Calculated properties

Calculations on MoInBa2O6 (I4/mmm) with HSE06 yield an optical dielectric constant of 4.60, a refractive index of 2.14, an optical birefringence of 0.016, a below-gap reflectance of 0.132 and an electronic polarisability of 18.4 Å³ per formula unit.

Calculations on KCu2H3Se2O10 (C2/m) with HSE06 yield an optical dielectric constant of 2.96, a refractive index of 1.72, an optical birefringence of 0.072, a below-gap reflectance of 0.070 and an electronic polarisability of 19.3 Å³ per formula unit.

With r2SCAN and r2SCAN+rVV10, we obtain for Hg3Cs2Ge2S8 (P-1) an optical dielectric constant of 4.95, a lattice contribution to the static dielectric constant of 6.08, a refractive index of 2.23, an optical birefringence of 0.196, a below-gap reflectance of 0.144 and an electronic polarisability of 56.5 Å³ per formula unit.

With HSE06, we obtain for Ba2SnO2Se2 (I4/mmm) an optical dielectric constant of 5.57, a refractive index of 2.36, an optical birefringence of 0.187, a below-gap reflectance of 0.164 and an electronic polarisability of 22.8 Å³ per formula unit.

With HSE06, we obtain for BaMg2FeH8 (P-3m1) an optical dielectric constant of 4.00, a refractive index of 2.00, an optical birefringence of 0.035, a below-gap reflectance of 0.111 and an electronic polarisability of 14.7 Å³ per formula unit.

With HSE06, we obtain for CsPO2N2H4 (P43212) an optical dielectric constant of 2.51, a refractive index of 1.58, an optical birefringence of 0.011, a below-gap reflectance of 0.051 and an electronic polarisability of 9.69 Å³ per formula unit.

As measured, SnS (Pnma) has an electronic permittivity of 19 (single crystal, along b, 300 K, oscillator fit to polarised far-infrared reflectivity). As measured, SnS (orthorhombic) has a refractive index of 3.6 (single crystal, infrared, extrapolated to zero wavelength, excluding lattice and free-carrier parts, infrared reflection). Calculations on SnS (Cmc21) with r2SCAN and r2SCAN+rVV10 yield an optical dielectric constant of 12.0, a lattice contribution to the static dielectric constant of 16.8, a refractive index of 3.46, an optical birefringence of 0.164, a below-gap reflectance of 0.304 and an electronic polarisability of 9.26 Å³ per formula unit.

With r2SCAN and r2SCAN+rVV10, we obtain for Bi2Sr2Ba2S (I4/mmm) an optical dielectric constant of 8.90, a lattice contribution to the static dielectric constant of 25.2, a refractive index of 2.98, an optical birefringence of 0.173, a below-gap reflectance of 0.248 and an electronic polarisability of 48.1 Å³ per formula unit.